Simulation summary

Task: estimate the DFT-r2SCAN result for lanthanum monoiodide [No. 194].
Answer: bulk resistivity at room temperature 37 μΩ cm

Q: What does DFT-r2SCAN give for Al2CuCo [No. 225]?
A: The bulk resistivity at room temperature is 10 μΩ cm.

Q: What does DFT-PBEsol give for Sr2NaN [No. 164]?
A: The bulk resistivity at room temperature is 13 μΩ cm.

Task: estimate the DFT-r2SCAN result for Bi2PtLi [No. 164].
Answer: bulk resistivity at room temperature 16 μΩ cm

Q: What does DFT-PBEsol give for D022 hafnium trialuminide?
A: The bulk resistivity at room temperature is 10 μΩ cm.

Task: estimate the DFT-r2SCAN result for fluorite-type LaH2 [Fm-3m].
Answer: bulk resistivity at room temperature 22 μΩ cm
When LaH2 (Fm-3m) is measured, the resistivity is 30 μΩ cm (295 K).

Task: estimate the DFT-PBEsol result for vanadium aluminum carbide MAX phase.
Answer: bulk resistivity at room temperature 17 μΩ cm
As measured, it has a resistivity of 25 μΩ cm (211 MAX phase, 300 K).

Task: estimate the DFT-r2SCAN result for Al2Zn2Ca [No. 139].
Answer: bulk resistivity at room temperature 9 μΩ cm

Q: What does DFT-r2SCAN give for NiZn3 [I4/mmm]?
A: The bulk resistivity at room temperature is 9 μΩ cm.

Q: What does DFT-r2SCAN give for MgLiSi [No. 216]?
A: The bulk resistivity at room temperature is 18 μΩ cm.

Task: estimate the DFT-PBEsol result for NiAs-type nickel(II) telluride.
Answer: bulk resistivity at room temperature 16 μΩ cm

Q: What does DFT-PBEsol give for WC-type molybdenum phosphide (at 6 GPa)?
A: The bulk resistivity at room temperature is 9 μΩ cm.

Q: What does DFT-PBEsol give for L12 Pt3Y [No. 221] (+2% biaxial strain in the (001) plane)?
A: The bulk resistivity at room temperature is 16 μΩ cm.

Task: estimate the DFT-r2SCAN result for Al2Ra3Si2 [No. 71].
Answer: bulk resistivity at room temperature 105 μΩ cm

Q: What does DFT-r2SCAN give for Ag2PdLi2 [No. 166]?
A: The bulk resistivity at room temperature is 4 μΩ cm.

Task: estimate the DFT-r2SCAN result for Mg3Zn [P63/mmc].
Answer: bulk resistivity at room temperature 7 μΩ cm

Task: estimate the DFT-PBEsol result for LiPt7 [No. 225].
Answer: bulk resistivity at room temperature 10 μΩ cm

Q: What does DFT-r2SCAN give for Al3NiAgIr [No. 99]?
A: The bulk resistivity at room temperature is 10 μΩ cm.

Task: estimate the DFT-r2SCAN result for TiHfN2 [No. 187].
Answer: bulk resistivity at room temperature 24 μΩ cm

Q: What does DFT-PBEsol give for Al3Ag [P4/mmm] (on the lattice of Ru3Ag)?
A: The bulk resistivity at room temperature is 3 μΩ cm.

Q: What does DFT-r2SCAN give for Ru2GeSi [P4/mmm]?
A: The bulk resistivity at room temperature is 5 μΩ cm.

Q: What does DFT-r2SCAN give for rock-salt TiN [Fm-3m]?
A: The bulk resistivity at room temperature is 16 μΩ cm.
Measurements on TiN (Fm-3m) find a resistivity of 21.7 μΩ cm (fcc, 293 K).

Q: What does DFT-r2SCAN give for Cu6BaP2 [No. 123]?
A: The bulk resistivity at room temperature is 19 μΩ cm.

Q: What does DFT-r2SCAN give for rock-salt TiC [Fm-3m]?
A: The bulk resistivity at room temperature is 12 μΩ cm.
In the lab, it shows a resistivity of 52 μΩ cm (NaCl type, 298 K).